Computed values

r²SCAN+U predicts that a random solid solution of Ta2V0.083Ni0.917O6 (No. 136) has an average first-neighbour V–O interatomic distance of 2.11 angstrom and an average first-neighbour Ni–O interatomic distance of 2.09 angstrom.

r2SCAN gives cubic Au7Sb (No. 225) a theoretical band gap of 0.0 eV.

optB88-vdW gives kagome-staircase nickel orthovanadate an incompressibility of 136 GPa. When it is measured, the bulk modulus is 139 GPa (orthorhombic, kagome staircase, 298 K, third-order Birch-Murnaghan fit, hydrostatic data to 7.6 GPa, high-pressure powder XRD).

r2SCAN gives triclinic Ag2CdZn3Ga2S8 (No. 1) a max. EO coefficient rij of 2.76 pm/V, a max. electro-optic FOM (n³r) of 38.7 pm/V and a maximum electro-optic figure of merit n³r/ε (ε along the field) of 4.31 pm/V.

r²SCAN+rVV10 with HSE06 band edges gives an Al_{Mg} center in trigonal Mg2TeSe (No. 156) (site 1b at 1/3 2/3 0.46, in the growth that favours it most) a defect formation energy ΔHD,q (q = +1, EF = EV) of -1.56 eV, a defect formation energy ΔHD,q (q = 0, EF = EV) of 1.04 eV and a defect formation energy ΔHD,q (q = -1, EF = EV) of 4.00 eV.

r2SCAN predicts that LaFeGa4 (Cmcm) has a total magnetic moment per atom of 0.0 μB per atom.

r²SCAN with HSE06 band edges gives Li on Ca's site in CaTiTeO6 (P312) a (0/-) acceptor level above the valence band of 1.08 eV and a (0/-) acceptor level below the conduction band of 3.21 eV.

r2SCAN predicts that monoclinic lithium zirconate (No. 15) has an electron polaron coupling constant α of 2.87, an electron polaron binding energy of 229 meV, a polaron effective mass m*p (electron) of 1.5 m0 and a mean energy of the longitudinal polar phonons of 78 meV.

r2SCAN predicts that cubic Mn2ZrAl (No. 225) has a total magnetic moment per atom of 1.4 μB per atom.

r2SCAN predicts that tetragonal Mg5Au4Zn4 (No. 87) has a crystal density of 8.38 g/cc, an energy above the convex hull of competing phases of 31 meV atom⁻¹, an atomization energy per atom of 2.56 eV/atom and a N(EF) of 0.26 per eV per atom.

r2SCAN predicts that orthorhombic Sc4ZrN5 (No. 71) has a N_3d(EF) of Sc in states/(eV·Sc atom) of 0.18, a N_4d(EF) of Zr in states/(eV·Zr atom) of 0.39 and a N_2p(EF) of N in states/(eV·N atom) of 0.049.

r2SCAN gives Sc2MgMnC (P4/mmm) a ΔHf of -0.3 eV/atom.

r2SCAN gives LiTa2H6 (C2/m) an interband ε2 at 3 eV of 6.2 and an interband ε2 at 5 eV of 5.1.

HSE06 gives tetragonal LiZn2FeTe4 (No. 121) a theoretical smallest direct gap of 1.55 eV.

HSE06 predicts that hexagonal InGaTeSe (No. 187) has a theoretical band gap of 1.3 eV.

r²SCAN+rVV10 gives Na(110) on PtSi(011) (MnP structure) a work of separation of 1.59 J m⁻², a work of adhesion (capped at twice the metal surface energy) of 0.53 J m⁻², a Young–Dupré contact angle of 0 deg and a film–substrate separation of 1.67 angstrom.

rVV10 predicts that InGa7Se6S2 (P3m1) has a lowest zone-centre optic mode frequency (negative when imaginary) of 12.87 cm-1.

HISS gives orthorhombic Pb2FeNbO6 (No. 38) (remark: not the ground state) a maximum local spin moment of 4.225 μ_B. Measurements on PbFe0.5Nb0.5O3 (alloy, rhombohedral perovskite, R3) find an ordered moment of 2.55 μB (polycrystal, for Fe, 4.2 K, neutron diffraction).

HSE06 gives monoclinic Na2Cu(CO3)(PO4) (No. 11) a theoretical band gap of 2.3 eV.

r2SCAN predicts that tetragonal Ca2Rh5ZnB2 (No. 127) has an intensity reflection coefficient at 450 nm of 42 %, an intensity reflection coefficient at 550 nm of 48 %, an intensity reflection coefficient at 633 nm of 53 % and an intensity reflection coefficient at 650 nm of 53 %.

r²SCAN+rVV10 gives monoclinic MnSbSe4 (No. 12) an unsigned on-site spin magnetic moment (Mn, w/ SOC) of 3.17 μ_B.

DD-r²SCANH predicts that alpha-silicon nitride has a theoretical lowest direct bandgap of 7.257 eV. Experimentally, it has an optical gap of 5.6 eV (powder, diffuse reflectance edge).

r²SCAN+rVV10 with HSE06 band edges gives monolayer BiOI on Re(0001) (remark: this method failed a lab check: a barrier's change between two contacts, against spectra) a p-type barrier height of 2.68 eV.

r²SCAN+U predicts that rhombohedral MnTi2GeO6 (No. 146) (at 300 K) has a phonon thermal conductivity of 2.0 W/m·K, a lattice thermal conductivity κl in the absence of isotopic disorder of 2.0 W/m·K, a lattice thermal conductivity at a grain size of 100 nm of 1.8 W/m·K, a thermal diffusivity of the lattice of 0.70 mm²/s, a CV of 2.81 MJ/(m³ K) and a heat-capacity-weighted anharmonic phonon linewidth as a percentage of frequency of 7.7.

r2SCAN gives monoclinic RhAsP (No. 14) a first-order pressure coefficient of the electronic gap of 11.8 meV/GPa, a theoretical band gap volume deformation potential of -1.92 eV, a theoretical derivative of the smallest direct gap with respect to ln V of -2.67 eV and a B of 162 GPa.

r2SCAN gives hexagonal TiVGeC (No. 187) an average Bader volume of Ti of 9.2 Å^3, an average Bader volume of V of 9.1 Å^3, an average Bader volume of Ge of 19.8 Å^3 and an average Bader volume of C of 11.9 Å^3.

r²SCAN + spin-orbit coupling predicts that conduction electrons in monoclinic AgGe2BO6 (No. 15) has a Seebeck coefficient (1e+18 cm⁻³ doping, 900 K) of -520 μV/K, a Seebeck coefficient (1e+19 cm⁻³ doping, 900 K) of -324 μV/K and a Seebeck coefficient (1e+20 cm⁻³ doping, 900 K) of -145 μV/K.

PBEsol predicts that orthorhombic CaAgCuSi2 (No. 22) has a V/N of 17 Å³ per atom.

r2SCAN gives orthorhombic LaNi4Pt (No. 65) an ε1 at 633 nm of -5.6 and an absorptive part ε2 of the complex permittivity for 633 nm light of 25.

r²SCAN+SOC gives TaNb2Si2 (P4/mbm) a V/N of 16 Å³ per atom.

r2SCAN gives FeRuIr2 (P4/mmm) a CIELAB lightness L* of 88, an a* of -1, a CIELAB b* (+ yellow, − blue) of 1 and a chroma in the CIE L*a*b* colour space of 1.

LDA gives a neutral V_{S} center (site 3 of 3) in monoclinic Cd3Hg3S5Te (No. 8) (36-atom cell, from the pure elements) (remark: doubtful: it includes the strain energy of another functional's geometry) a formation enthalpy of 2.3 eV.